DFT results

Q: What does HSE06 give for Ca2NiAs2 (Cmc21)?
A: The calculated band gap is 0.00 eV.

Task: estimate the r²SCAN result for the neutral Ta vacancy in cubic Laves phase TaCo2 (Ta-rich).
Answer: defect formation energy 2.62 eV

Task: estimate the r²SCAN result for Cs3Au3Ga (C2/m).
Answer: calculated band gap with spin-orbit coupling 0.00 eV

Task: estimate the r2SCAN+rVV10 result for the (121) face of tribasic copper chloride (Cu2(OH)3Cl) (P21/m) (top layer 3 O, then H3Cl, from the bulk band edges).
Answer: surface ionization energy 5.86 eV

Task: estimate the r2SCAN+rVV10 result for Ba3GeSe5 (Pnma).
Answer: mean Bader charge (Ba) 1.47 e, mean Bader charge (Ge) 1.03 e and mean Bader charge (Se) -1.09 e

Task: estimate the r²SCAN result for Mg3Ag2Ga (P4/mmm).
Answer: nearest neighbours (Mg–Ag) 2.87 Å and nearest neighbours (Mg–Ga) 2.88 Å

Q: What does r²SCAN give for Nb2CS MAX phase (P63/mmc)?
A: The energy of formation is -0.94 eV/atom.

Task: estimate the PET-OMAD-S (machine-learned potential) result for LiVTe2 (P63/mmc) (+2% biaxial strain in the (0001) plane).
Answer: volume 21.3 Å³/atom

Q: What does r²SCAN give for La2MnPd4Ge3 (P-4m2)?
A: The field gradient Vzz (La) is -3.07 ×10²¹ V/m², the field gradient's asymmetry (La) is 0.80, the quadrupole coupling size (La) is 15.3 MHz, the highest NQR line (La) is 3.06 MHz, the field gradient Vzz (Mn) is 3.67 ×10²¹ V/m² and the field gradient's asymmetry (Mn) is 0.00.

Task: estimate the r²SCAN result for PbAs2O6 (P-31m).
Answer: mean phonon frequency (Pb) 69 cm-1, mean phonon frequency (As) 313 cm-1 and mean phonon frequency (O) 492 cm-1

Q: What does DD-RSH-CAM give for the N vacancy in ordered Ga0.25Al0.75N (Pmn21) (site 4b at 0.24 0.66 0.38)?
A: The transition level above valence band (+3/+2) is 1.27 eV, the transition level below conduction band (+3/+2) is 4.46 eV, the transition level above valence band (+2/+1) is 1.38 eV, the transition level below conduction band (+2/+1) is 4.35 eV, the transition level above valence band (+1/0) is 4.55 eV and the transition level below conduction band (+1/0) is 1.19 eV.

Task: estimate the r2SCAN+rVV10 result for a SiO2 (100) [P41212]/orthorhombic SnS (100) stack.
Answer: shortest distance across 2.02 Å

Q: What does r2SCAN+rVV10 give for amorphous Ge31S12Se57 (remark: a learned potential made the glass)?
A: The density is 3.89 g/cm³.

Q: What does r²SCAN give for the (031) face of Mg2CdGa2Sb2Se3 (Imm2)?
A: The surface energy is 0.63 J/m2.

Task: estimate the PBEsol result for MgZn5Te6 (P3m1).
Answer: mean electron mass 0.09 m_e

Q: What does mBJ give for Bi2Si2O7 (C2/m) (+1% biaxial strain in the (001) plane, other dimensions held)?
A: The hole mass (harmonic mean over directions) is 1.042 m_e.

Q: What does r2SCAN with spin–orbit coupling give for holes in the valence band of Ca2ZnPN (P21/m)?
A: The highest power factor over relaxation time (300 K) is 6.5 ×10¹⁰ W/(m K² s), the highest power factor over relaxation time (600 K) is 20 ×10¹⁰ W/(m K² s) and the highest power factor over relaxation time (900 K) is 33 ×10¹⁰ W/(m K² s).

Q: What does r²SCAN give for Sc5Ge2Sb2 (Cmce)?
A: The net moment is 0.07 μB/atom.

Task: estimate the r2SCAN with spin–orbit coupling result for Ba2P2TeO9 (P-1).
Answer: valence spin splitting 0.00 meV, valence spin splitting coefficient α 0.00 eV Å, conduction spin splitting 0.00 meV and conduction spin splitting coefficient α 0.00 eV Å

Experimentally, unstrained CuO (monoclinic (tenorite), C2/c) has a highest zone-centre phonon of 625 cm⁻¹ (powder, 300 K, Raman spectroscopy).
Q: What does HSE06 give for copper(II) oxide (CuO) (P42/mmc) (+1.5% biaxial strain in the (100) plane) (remark: without LO-TO splitting)?
A: The top optical phonon is 502 cm-1.

Q: What does r²SCAN give for La2Pt3Ga (Fmmm)?
A: The permittivity at 633 nm (ε1) is -0.45 and the permittivity at 633 nm (ε2) is 13.

Q: What does r2SCAN shifted to the HSE06 gap give for Gd2US5 (Pnma)?
A: The refractive index at long wavelengths is 2.73, the electronic permittivity is 7.45, the refractive index at 589 nm is 2.97, the birefringence at long wavelengths is 0.146, the birefringence at 589 nm is 0.078 and the onset of direct absorption at 1 per μm is 1.68 eV.

Q: What does ensemble Monte Carlo (on r2SCAN's valleys corrected by HSE06) give for Ag2BeSnS4 (I-42m)?
A: The fall of the electrons' velocity between the field of its maximum and twice that field is 17 %, the maximum drift velocity of electrons is 1.55 10⁷ cm/s, the field at which electrons reach 90% of their maximum velocity is 44 kV/cm, the electron mobility along the field by Monte Carlo is 560 cm²/(V s), the mean energy of electrons at 20 kV/cm is 0.054 eV and the mean velocity of electrons over their first 50 nm at 20 kV/cm is 0.73 10⁷ cm/s.

Task: estimate the r²SCAN result for K3YF7 (Cm).
Answer: energy of formation -3.23 eV/atom